Calculations on BaSrZr2O6 [Imm2] (-2% uniaxial strain along [100]) with r2SCAN yield a volume of 14 A^3/atom.

Calculations on Nb1 Ni2 [I4/mmm] with r2SCAN+rVV10 yield a volume of 13 A^3/atom.

Calculations on Ge4 Ho4 Li1 [Pnma] with r2SCAN yield a volume of 22 A^3/atom.

Calculations on LiBaPuS3 [Cmcm] with r2SCAN yield a volume of 25 A^3/atom.

With r2SCAN, we obtain for PmTbS3 [Pnma] a volume of 23 A^3/atom.

With r2SCAN, we obtain for Br4 Cl1 Ta1 [P-1] a volume of 33 A^3/atom.

Calculations on Co2 Zr5 [C2/c] with revTPSS yield a volume of 19 A^3/atom.

Calculations on NbNS [P21/c] with r2SCAN+D3(BJ)-ATM yield a volume of 14 A^3/atom.

Calculations on cubic LaCuO$_{3}$ (external pressure of 4 GPa) with PET-OMat-S (machine-learned potential) yield a volume of 11 A^3/atom. Experimentally, LaCuO3 (P4/mmm) at ambient pressure has a volume of 11.59 Å³/atom (diffraction).

Calculations on C14 ScFe2 [P63/mmc] with rVV10 yield a volume of 14 A^3/atom. As measured, ScFe2 (Fd-3m) has a volume of 14.53 Å³/atom (diffraction).

Calculations on Cr1 Cu1 Se4 [P2/m] with MACE-MPA-0 (machine-learned potential) yield a volume of 22 A^3/atom.

With SevenNet-0+D3(BJ) (machine-learned potential), we obtain for Ba1 F14 Sr3 Zn3 [P31m] a volume of 14 A^3/atom.

Calculations on ZrGeO4 [P4/nbm] with rigid-ion Morse (force field) yield a volume of 10 A^3/atom. As measured, ZrGeO4 (I41/a) has a volume of 10.41 Å³/atom (diffraction).

With r2SCAN, we obtain for Li3USn2S6 [C2/m] a volume of 22 A^3/atom.

With r2SCAN, we obtain for Cu2 F9 K3 Pd1 [P4/mmm] a volume of 14 A^3/atom.

Calculations on Co1 Si1 [Pnma] (uniaxial strain ∥ [010]: +1%) with HSE06 yield a volume of 11 A^3/atom.